According to r²SCAN+rVV10, Ce$_{4}$B$_{4}$I$_{5}$ (C2/m) has a Ce-site μ$_{spin}$ magnitude (incl. SOC) of 0.96 Bohr magnetons.
At the r2SCAN level, Ta$_{3}$Ge (I-4) shows a ΔE$_{f}$ of -0.3 eV/atom.
According to r²SCAN+rVV10, U$_{2}$BaCs$_{2}$Se$_{7}$ (I4/mmm) has a magnitude of the Ba quadrupole coupling constant of 2.77 MHz and a highest-frequency Ba NQR line of 1.38 MHz.
According to r2SCAN, CoYSi$_{2}$ (Cmcm) has a superconducting gap Δ of 0.17 meV, a superconducting gap spread of 55 %, a London penetration depth λ$_{L}$ of 51 nm, a coherence length ξ of 470 nm, a γ (with electron-phonon mass enhancement) of 5.9 mJ/(K² mol of formula units) and a sum of the spin-up and spin-down DOS at the Fermi energy of 0.42 per eV per atom.
At the r2SCAN level, monoclinic potassium ferricyanide (P2$_{1}$/c) shows a compression modulus of 19 GPa.
At the HSE06 level, the Ni$_{5}$Cr(1 0 1) surface (P4/mmm) (9.5 Å thick film) (remark: doubtful) shows a spin polarization P close to the Fermi level of -11.04 %.
According to r²SCAN+rVV10 with HSE06 band edges, I4/mmm Cs2HgO2(001) on Pm-3m SrTiO3(100) has a VBO (Cs$_{2}$HgO$_{2}$ − SrTiO$_{3}$) of 2.45 eV and a CBO (Cs$_{2}$HgO$_{2}$ − SrTiO$_{3}$) of 2.53 eV.
According to r²SCAN+rVV10, Nb2SeS3 (R-3m) has a compression modulus of 45 GPa.
According to r2SCAN, SnZr$_{4}$N$_{2}$S (P-6m2) (remark: metallic, and in good metals electrons carry most of the heat) has a B/G of 1.97, a longitudinal elastic wave velocity (v$_{l}$) of 6.21 km s⁻¹, a transverse wave speed c$_{T}$ of 3.42 km s⁻¹, a mean acoustic wave velocity of 3.81 km s⁻¹, a Debye characteristic temperature of 448 K and a κ$_{ph}$,min of 1.1 W m-1 K-1.
At the r2SCAN level, TaYGe (I4/mmm) shows a compression modulus of 108 GPa.
At the r2SCAN level, NbCaNO$_{2}$ (I4/mcm) shows a V/N of 12 Å3/atom.
According to r2SCAN, Rh$_{2}$Ba$_{6}$S (R-3) has a mean Bader atomic volume of barium of 44.8 Å^3, a mean Bader atomic volume of rhodium of 43.5 Å^3 and a mean Bader atomic volume of sulfur of 39.1 Å^3.
In experiments on LiNb3O8 (P21/c), the band gap is 3.71 eV (powder, diffuse reflectance). According to PBE0, LiNb3O8 (P21/c) has a computed minimum vertical gap between the valence and conduction bands of 5.55 eV.
At the r²SCAN+rVV10 level, TlF$_{5}$ (Cm) shows a CBM effective mass of 0.99 mₑ.
At the r2SCAN level, the A15 IrTi$_{3}$(1 0 0) surface shows a work function φ of 3.8 eV.
At the HSE06 + SOC level, electrons as charge carriers in minium (red lead) shows a thermoelectric power at 600 K and a carrier density of 1e+18 cm⁻³ of -456 uV/K, a thermoelectric power at 600 K and a carrier density of 1e+19 cm⁻³ of -262 uV/K and a thermoelectric power at 600 K and a carrier density of 1e+20 cm⁻³ of -102 uV/K.
At the r2SCAN level, Co$_{2}$Fe$_{2}$Mn$_{3}$ (Fmmm) (uniaxial strain ε = +1.6% along [001]) shows a V/N of 13 Å3/atom.
As measured, NaSr3IrO6 (R-3c) has a volume of 14.08 Å³/atom (diffraction). At the r2SCAN level, NaSr3IrO6 (R-3c) shows a V/N of 14 Å3/atom.
When unstrained V3Si (Pm-3n) is measured, the volume is 13.15 Å³/atom (diffraction). According to AM05, cubic trivanadium silicide (uniaxial strain ε = -3% along [110]) has a V/N of 12 Å3/atom.
At the PBEsol level, Ag$_{2}$WNbTa$_{2}$ (Cmmm) shows a V/N of 17 Å3/atom.
According to HSE06, interstitial silicon (Si$_{\mathrm{i}}$) in calcium silicon nitride (CaSiN$_{2}$) (Pbca) has an E(+4/+2) - E$_{VBM}$ of 1.76 eV, an E$_{CBM}$ - E(+4/+2) of 2.99 eV, an E(+2/0) - E$_{VBM}$ of 2.47 eV, an E$_{CBM}$ - E(+2/0) of 2.28 eV, an acceptor ionization energy (0/−1) of 2.64 eV and an E$_{CBM}$ - E(0/−1) of 2.11 eV.
At the r2SCAN level, CrNbTa$_{2}$ (P4/mmm) shows a mean Bader atomic volume of tantalum of 17.5 Å^3, a mean Bader atomic volume of niobium of 16.9 Å^3 and a mean Bader atomic volume of chromium of 13.7 Å^3.
At the r2SCAN level, IrLaSi$_{2}$ (R-3m) shows a DOS at E$_{F}$ of 0.37 per eV per atom.
At the r2SCAN level, MoPt2Au (P4/mmm) shows an asymmetry parameter of the electric field gradient at Mo of 0.00.